Calculated properties

| formula | symmetry | case | theory | mean atomic volume [Å³ per atom] | experimental value |
|---|---|---|---|---|---|
| HfTaGe | P4/nmm | 5 GPa | r²SCAN | 17.7 | - |
| gamma-germanium monotelluride | Pnma | biaxially strained by +3% in the (001) plane | rVV10 | 30.4 | unstrained GeTe (Fm-3m): volume 26.81 Å³/atom (diffraction) |
| La2Rh2In | P4/mbm | - | r²SCAN | 23.4 | - |
| Y6C3SeS2 | C2/m | - | r²SCAN | 19.4 | - |
| B4 zinc(II) oxide | - | - | PBEsol | 11.8 | volume 11.80 Å³/atom (diffraction) |
| Ga5N2P2As | Imm2 | -1% uniaxial strain parallel to [010] | r²SCAN | 16.6 | - |
| Ir2O3 | Ia-3 | - | r²SCAN | 11.3 | - |
| CaLiGa3 | I-4m2 | - | r2SCAN+SOC | 19.4 | - |
| Ra2N2I | C2/c | - | r2SCAN+rVV10 | 28.9 | - |
| CaLaNi2Si4 | Amm2 | - | r²SCAN | 17.4 | - |
| Ni2NbIn | Fm-3m | - | r²SCAN | 14.5 | - |
| Cs2GeClBr3 | Immm | biaxially strained by -1% in the (001) plane | HSE06 | 37.8 | - |
| InAl3PAs3 | P3m1 | - | PBEsol | 23.4 | - |
| CaCoZn | Cm | - | r²SCAN | 18.8 | - |
| Li2PdAuCd4 | P4/mmm | - | r²SCAN | 17.6 | - |
| In3Al2P3As2 | Imm2 | biaxially strained by +2% in the (001) plane | HSE06 | 24.9 | - |